First-principles data

Within r²SCAN, rock-salt ScN (Fm-3m, no. 225) (uniaxial strain ε = +2% along [001]) is found to have an energy difference ΔE with respect to the unstrained lattice of 4.833 meV per atom and a uniaxial stress (tension positive) of 6.568 GPa.
Within HSE, Tl2SeO3 (P-3m1, no. 164) is found to have a computed smallest valence-to-conduction band separation at the same k-point of 3.40 eV.
Within r²SCAN, Li7Zn5Ge3 (Fmm2, no. 42) is found to have a solar-weighted absorptance of a planar surface of 43 %, a plasmonic figure of merit −ε′/ε″ at 633 nm of 0.20, a reflectance at 633 nm of 37 %, a visible light transmittance of a film 10 nm thick of 55 %, a 633 nm reflectivity contrast between light polarizations of 14 points and an intermediate principal plasma energy normalized to the largest of 1.
Within r²SCAN, Sr2ZnS3 (Pnma, no. 62) is found to have a D_calc of 3.94 g/cm³, an energy above the convex hull of competing phases of 36 meV per atom and an E_coh of 4.25 eV/atom.
Within r²SCAN+rVV10, Rb3Mo2I3Br6 (Cm, no. 8) is found to have a formation energy of -1.2 eV/atom.
Ge3Si (P3m1, no. 156) was studied in PET-OMat-S+D3(BJ) (machine-learned potential), where its cell volume per atom equals 22 Å³ per atom.
Within r²SCAN+rVV10, AgFeI4 (I-42m, no. 121) is found to have a D_calc of 5.03 g/cm³ and an E_coh of 2.62 eV/atom.
Ta2Mo2CN (I-4m2, no. 119) was studied in GGA-PBEsol, where its cell volume per atom equals 13 Å³ per atom.
Within r²SCAN+rVV10, La6InGa (P4/mmm) is found to have a formation energy of -0.4 eV/atom.
AgAl (P-3m1, no. 164) was studied in PET-OMAD-S (machine-learned potential), where its compression modulus equals 99 GPa.
Within optB86b-vdW, BiCdO2Br (I4mm, no. 107) is found to have a D_calc of 7.55 g/cm³ and an energy above the convex hull of competing phases of 48 meV per atom.
Zr2TaNbN4 (P-6m2, no. 187) was studied in r²SCAN, where its lowest zone-center optical phonon frequency (negative if imaginary) equals 95.11 cm⁻¹.
Within PET-OMAD-S (machine-learned potential), hcp Sc (P63/mmc, no. 194) is found to have a cell volume per atom of 24 Å³ per atom. As measured, Sc (P63/mmc) has a volume of 24.81 Å³/atom (diffraction).
Within r²SCAN, MoSi (Pnma, no. 62) (nonmagnetic calculation) is found to have a D_calc of 7.36 g/cm³, an E_coh of 5.49 eV/atom and a DOS(EF) of 0.106 per eV per atom.
Within r²SCAN+D4, (C3NSCl3)2(Cl2) (P-1, no. 2) is found to have a cell volume per atom of 21 Å³ per atom.
Within r²SCAN, LiSrBi (P63/mmc, no. 194) is found to have a D_calc of 5.67 g/cm³, an energy above the convex hull of competing phases of 9 meV per atom and an E_coh of 2.88 eV/atom.